Calculations on a Xe (100)/RuSb₂ (101) junction with r²SCAN+rVV10 yield a work of separation of 0.179 J/m², a shortest distance across of 3.90 Å and an interface dipole of -0.331 eV. Calculations on PdSiSe₃(110) surface (P42₁2) (slab: large) with the study of adsorption in HSE06+D4 (starting from r²SCAN's structures) yield an adsorption energy of CO by HSE06+D4 of -0.84 eV. Calculations on SiP₂O₆F₂ (P-3) (+1.5% (0001) biaxial strain) with HSE06+BSE yield a binding energy of the lowest direct exciton of 1.425 eV and a refractive index at 589 nm with excitons of 1.603. Calculations on PtK₂Se₂ (Immm) with r²SCAN+rVV10 yield a mean Bader charge (K) of 0.79 e, a mean Bader charge (Pt) of -0.16 e and a mean Bader charge (Se) of -0.71 e. With r2SCAN meta-GGA, we obtain for TaCoGa (P-62m) a nearest neighbours (Co–Ga) of 2.44 Å and a nearest neighbours (Ta–Co) of 2.63 Å. Calculations on AgHg2InSe4 (I-42m) with r²SCAN+rVV10 yield a bulk modulus of 51 GPa. With GGA-PBEsol, we obtain for AuV₈ (I4/mmm) (+1% [001] uniaxial strain) a volume of 13.4 Å³/atom. With optB88-vdW, we obtain for Sr₆SbAs₂Br₃ (C2/m) a volume of 34.3 Å³/atom. Calculations on amorphous Zr–Ti–O (26 at.% Zr, 7.3 at.% Ti and 66.7 at.% O) with r²SCAN+rVV10 (remark: a learned potential made the glass) yield a density of 5.283 g/cm³, a Young's modulus of 141.251 GPa, a mean coordination of the cations of 6.485, a mean bond length of 2.103 Å and a formation energy of -3.588 eV/atom. With r²SCAN+rVV10, we obtain for NiH3IO6·6H2O (Pc) a sizes of spin moments (with spin-orbit coupling, Ni) of 1.70 μB and a net spin moment (with spin-orbit coupling) of 2.00 μB per formula unit. Calculations on VCsF₅ (C2/c) with r²SCAN+U yield a field gradient Vzz (Cs) of 0.81 ×10²¹ V/m², a field gradient's asymmetry (Cs) of 0.93, a quadrupole coupling size (Cs) of 0.067 MHz, a highest NQR line (Cs) of 0.013 MHz, a field gradient Vzz (V) of -10.8 ×10²¹ V/m² and a field gradient's asymmetry (V) of 0.14. With r²SCAN+rVV10, we obtain for Ag3NbSe4 (P-43m) (at 600 K) a frequency below which heat is carried (50%) of 19 cm-1 and a frequency below which heat is carried (90%) of 49 cm-1. With r2SCAN meta-GGA, we obtain for Rb3Al2H9 (P63/mmc) an energy above hull of 0.0 meV/atom, a cohesive energy of 2.49 eV/atom and a density of 2.41 g/cm³. Calculations on hole-type charge carriers in Nb₂P₄O₁₅ (P2₁) with HSE06+SOC (remark: The holes are so heavy that they may hop rather than move in bands, which the calculation assumes) yield a Seebeck coefficient at 300 K (doping 1e+18 per cm³) of 756 μV/K, a Seebeck coefficient at 300 K (doping 1e+19 per cm³) of 557 μV/K, a Seebeck coefficient at 300 K (doping 1e+20 per cm³) of 358 μV/K and a Seebeck coefficient at 300 K (doping 1e+21 per cm³) of 153 μV/K. With HSE06+BSE, we obtain for Mg₂SiO₄ (magnesium orthosilicate) (P-3m1) a binding energy of the lowest direct exciton of 0.769 eV, a reflectance at 589 nm of 7.148 % and a refractive index at 589 nm of 1.730. In the lab, Mg2SiO4 (forsterite) shows a refractive index of 1.67 (at 589 nm, single value for birefringent crystal). Calculations on Ru₂CaSrO₆ (Pmc2₁) with r2SCAN meta-GGA yield a site moments (Ru) of 1.12 μB. With GGA-PBEsol, we obtain for La₂BaSe₃ (P-3m1) a resistivity times mean free path, ρλ (in the basal plane) of 21.14 10⁻¹⁶ Ω m², a resistivity times mean free path, ρλ (along c) of 39.48 10⁻¹⁶ Ω m², a Poisson's ratio (Hill average) of 0.283, a longitudinal speed of sound in a polycrystal of 4.130 km/s, a transverse speed of sound in a polycrystal of 2.270 km/s and an elastic Debye temperature of 244.1 K. Calculations on Sr₄Ba₂As₃O₂ (I4/mmm) with r²SCAN+rVV10 yield a field gradient Vzz (Ba) of -12.9 ×10²¹ V/m², a field gradient's asymmetry (Ba) of 0.00, a quadrupole coupling size (Ba) of 73.7 MHz, a highest NQR line (Ba) of 36.9 MHz, a field gradient Vzz (Sr) of -9.34 ×10²¹ V/m² and a field gradient's asymmetry (Sr) of 0.02. Calculations on CuHP₂O₆ (C2/c) with r²SCAN+rVV10 shifted to the HSE06 gap yield a refractive index at long wavelengths of 1.68, an electronic permittivity of 2.81, a refractive index at 589 nm of 1.70, a birefringence at long wavelengths of 0.035, a birefringence at 589 nm of 0.029 and a Abbe number of 41. With r²SCAN+rVV10, we obtain for HfLa₃O(111) surface (Pm-3m) a surface energy of 1.27 J/m2. With r2SCAN meta-GGA, we obtain for Hg₂GeSiP₄ (I-4) (for T = 600 K) a lattice thermal conductivity within one 100 nm grain (a) of 0.82 W/(m K), a lattice thermal conductivity within one 100 nm grain (b) of 0.82 W/(m K) and a lattice thermal conductivity within one 100 nm grain (c) of 0.72 W/(m K). Calculations on Gd6Y6Al16Si3O48 (R3) with r2SCAN meta-GGA yield an energy of formation of -3.50 eV/atom. Calculations on Zn₂Pt₂LaEu (P-3m1) with MACE-MPA-0 (machine-learned potential) yield an energy of formation of -0.85 eV/atom. With r2SCAN meta-GGA, we obtain for Ag3AuTe2 (R32) a calculated smallest direct gap of 1.329 eV. In the lab, Ag3AuTe2 (cubic petzite, I4132) shows a band gap of 0.58 eV (powder, 300 K, UV-Vis-NIR diffuse reflectance). Calculations on Cs2RbKF4 (P2/m) with r²SCAN shifted to the HSE06 gap yield an onset of direct absorption at 1 per μm of 7.75 eV, a calculated onset above band gap of 0.27 eV, an onset of direct absorption at 10 per μm of 8.47 eV, a direct absorption at 589 nm of 0.00 per μm and an efficiency of an ideal solar cell 0.5 μm thick by direct absorption of 0.0 %. With r2SCAN meta-GGA, we obtain for Al₄BeS₇ (Cc) an energy of formation of -1.24 eV/atom. Calculations on MnPt7Ge2 (I4/mmm) with r2SCAN meta-GGA yield an energy of formation of -0.46 eV/atom. Calculations on n-type carriers in delta1-lithium zinc phosphate with HSE06+SOC yield a Seebeck coefficient at 300 K (doping 1e+18 per cm³) of -412 μV/K, a Seebeck coefficient at 300 K (doping 1e+19 per cm³) of -220 μV/K and a Seebeck coefficient at 300 K (doping 1e+20 per cm³) of -72 μV/K. With r2SCAN meta-GGA, we obtain for alpha-lithium oxide a mean static permittivity of 6.7, a mean polar phonon of 92 meV and a mean phonon of 57 meV. Measurements on it find a static permittivity of 6 (at 7-15 GHz, before irradiation, microwave cavity perturbation). With r2SCAN meta-GGA, we obtain for the Ba 3d core level of Ba2H3Br (P-3m1) (reference: barium, in space group 229) a binding energy from the valence band top of 780.04 eV, a binding energy shift of -0.46 eV, an initial state part of the shift of -2.07 eV and a screening part of the shift of 1.60 eV. Calculations on F_O in C₁₆H₁₂N₂O₈ (P-1) (atomic position 2i: 0.31, 0.17, 0.72) with r²SCAN+rVV10 with HSE06 band edges yield a unpaired electrons (charge +1) of 0.00, a unpaired electrons (charge 0) of 1 and a unpaired electrons (charge -1) of 0.00. With r²SCAN+rVV10, we obtain for PHF₄ (tetrafluorophosphorane) (P2₁/c) an electrons per atom (filled shells, P 3p) of 1.2, a band centre from the valence band top (filled shells, P 3p) of -5.50 eV, an electrons per atom (filled shells, H 1s) of 1.0, a band centre from the valence band top (filled shells, H 1s) of -2.90 eV, an electrons per atom (filled shells, F 2p) of 5.5 and a band centre from the valence band top (filled shells, F 2p) of -3.19 eV.